Calculated properties

formula & space group & functional & static dielectric constant κ & experiment \\
\hline
B1 BaO & - & r2SCAN0 & 44.2 & static permittivity 31.1 (two-terminal capacitance at 1 MHz) \\
WO$_2$F$_2$ & Cmcm & r2SCAN and r2SCAN+rVV10 & 8.6 & - \\
Ca3Ir(CN)3 & P63/m & r2SCAN & 12.5 & - \\
SrCa2WN4 & Pmn21 & r2SCAN & 9.9 & - \\
skutterudite Co2Ge3S3 & R-3 & r2SCAN & 22.0 & - \\
anatase TiO2 & I41/amd & r2SCAN & 47.0 & static permittivity 31 (anatase, average over directions) \\
Bi$_2$InO$_4$F & C2/m & r2SCAN+D3(BJ) & 35.9 & - \\
NaCaAlH$_6$ & F$\bar{4}$3m & PBEsol & 15.4 & - \\
Ba$_2$Mg$_2$B$_2$TeO$_{10}$ & Cmce & r2SCAN & 10.8 & - \\
AlTaO4 & Cmmm & PBEsol & 45.3 & - \\
Ca$_2$GaTaO$_6$ & P2$_1$/c & r2SCAN & 24.2 & Ca(Ga0.5Ta0.5)O3 (alloy, perovskite): static permittivity 25 (ceramic, microwave frequency) \\
ZnAu2F8 & P21/c & r2SCAN & 5.1 & - \\